With PBEsol, quasi-harmonic to first order, at constant pressure, with the electrons' part, if any, we obtain for hexagonal Hf5CuSb3 (space group P63/mcm) an isobaric heat capacity Cp at 300 K (PBEsol) of 223.2 J/(mol K). Calculations on Hf2NbZn (space group Fm-3m) with a learned potential, quasi-harmonic to first order, at constant pressure, on a structure that the potential relaxed and DFT didn't yield a MLIP-predicted specific heat at constant pressure at 300 K of 98.0 J/(mol K). With PBEsol, quasi-harmonic to first order, at constant pressure, with the electrons' part, if any, we obtain for cubic PaGe3 (space group Pm-3m) an isobaric heat capacity Cp at 300 K (PBEsol) of 99.6 J/(mol K). With PET-MAD, by thermodynamic integration, we obtain for Sc3GaC (space group Pm-3m) a melting temperature Tm calculated with a foundation potential of 2476 K, a melting enthalpy ΔHm from a foundation-model potential of 213.0 kJ/mol and a relative volume change upon melting from a universal machine-learning interatomic potential of 7.2 %. Calculations on tetragonal BaCdSbH (space group P4/nmm) with r²SCAN+rVV10, harmonic, at constant volume yield a r²SCAN-calculated harmonic lattice heat capacity Cv at 298 K of 82.8 J/(mol K). With PET-OMat, quasi-harmonic to first order, at constant pressure (on a structure that the potential relaxed and DFT didn't), we obtain for monoclinic Er2Si2O7 (erbium disilicate) (space group C2/m) a MLIP-predicted specific heat at constant pressure at 300 K of 194 J/(mol K). Calculations on rock-salt SrS (space group Fm-3m) with PBEsol, quasi-harmonic to first order, at constant pressure yield an isobaric heat capacity Cp at 300 K (PBEsol) of 48.2 J/(mol K). When it is measured, the heat capacity is 48.7 J/(mol K) (298 K). Calculations on wurtzite boron nitride (BN) with PET-OMAD-S (machine-learned potential) yield a lowest optical phonon frequency at Γ (imaginary shown as negative) of 446.0 1/cm, an isotropically averaged linear thermal expansion coefficient (TEC) at 300 K of 1.838 ×10⁻⁶ K⁻¹, an α⊥c(300 K) of 1.580 ×10⁻⁶ K⁻¹, a linear thermal expansion coefficient parallel to the c axis at 300 K of 2.353 ×10⁻⁶ K⁻¹, a Grüneisen parameter at 300 K of 0.836 and a heat capacity at 300 K under constant pressure of 17.088 J/(mol K). Experiment gives it a linear thermal expansion coefficient of 2.7 10⁻⁶/K (wurtzite (w-BN)), a linear thermal expansion coefficient of 2.3 10⁻⁶/K (wurtzite, in the basal plane, 300 K), a linear thermal expansion coefficient of 2.7 10⁻⁶/K (wurtzite, along c, 300 K) and a heat capacity of 16.45 J/(mol K) (w-BN, wurtzite, 298.15 K, adiabatic calorimetry). Calculations on tetragonal Mg3Au (space group I4/mmm) with PET-MAD, harmonic (on a structure that the potential relaxed and DFT didn't) yield an upper-to-lower edge frequency ratio of the lowest phonon band gap (machine-learning potential, 1 if no gap) of 1.32, a zero-point vibrational energy (ZPVE) from a machine-learning interatomic potential of 33.1 meV atom⁻¹, a vibrational entropy at 298 K from a machine-learning potential of 140.4 J/(mol K) and a harmonic heat capacity at 298 K by a learned potential of 92.4 J/(mol K). Experiment gives Mg3Au (phase not stated) a heat capacity of 97.2 J/(mol K) (290 to 373 K, mean over 17-100 C). With PET-MAD, harmonic (on a structure that the potential relaxed and DFT didn't), we obtain for orthorhombic YMo2B6 (space group Immm) (element: Y) an upper-to-lower edge frequency ratio of the lowest phonon band gap (machine-learning potential, 1 if no gap) of 1.03, a zero-point vibrational energy (ZPVE) from a machine-learning interatomic potential of 82.2 meV atom⁻¹, a vibrational entropy at 298 K from a machine-learning potential of 136.8 J/(mol K), a harmonic heat capacity at 298 K by a learned potential of 153.0 J/(mol K), an Y phonon band center (MLIP) of 142 1/cm and a MLIP-predicted per-axis RMS thermal displacement of Y atoms at 298 K of 0.082 Å. With GGA-PBEsol, we obtain for NbFeSb (space group F-43m) an isotropically averaged linear thermal expansion coefficient (TEC) at 300 K of 6.526 ×10⁻⁶ K⁻¹, a Grüneisen parameter at 300 K of 1.620, a heat capacity at 300 K under constant pressure of 69.09 J/(mol K) and a third-law entropy at 298.15 K of 83.10 J/(mol K). When NbFeSb (F-43m) is measured, the linear thermal expansion coefficient is 9 10⁻⁶/K (polycrystal, 99% dense, 300 to 1073 K, push-rod dilatometer). With GGA-PBEsol, we obtain for cubic CaB6 (calcium hexaboride) (space group Pm-3m) a lowest optical phonon frequency at Γ (imaginary shown as negative) of 122.8 1/cm, an isotropically averaged linear thermal expansion coefficient (TEC) at 300 K of 5.440 ×10⁻⁶ K⁻¹, a Grüneisen parameter at 300 K of 1.130, a heat capacity at 300 K under constant pressure of 94.71 J/(mol K) and a third-law entropy at 298.15 K of 84.07 J/(mol K). When CaB6 (Pm-3m) is measured, the linear thermal expansion coefficient is 6.5 10⁻⁶/K (cubic) and the standard entropy is 18.47 cal/(mol K) (298 K). With a learned potential, harmonic, at constant volume, on a structure that the potential relaxed and DFT didn't, we obtain for cubic LiRuAl2 (space group Fm-3m) a harmonic heat capacity at 298 K by a learned potential of 85.2 J/(mol K). With PET-OMAD, quasi-harmonic to first order, at constant pressure (on a structure that the potential relaxed and DFT didn't), we obtain for orthorhombic LiHg2Zn (space group Cmcm) a MLIP-predicted specific heat at constant pressure at 300 K of 101.6 J/(mol K). Calculations on hcp lithium (Li) (space group P63/mmc) with GGA-PBEsol yield a third-law entropy at 298.15 K of 26.85 J/(mol K). Experimentally, Li (Na type (bcc), Im-3m) has a standard entropy of 29.1 J/(mol K) (298 K). Calculations on ilmenite-type ZnSiO3 (space group R-3) with GGA-PBEsol yield a third-law entropy at 298.15 K of 71.95 J/(mol K). Measurements on ZnSiO3 (orthorhombic, Pbca) find a standard entropy of 90 J/(mol K).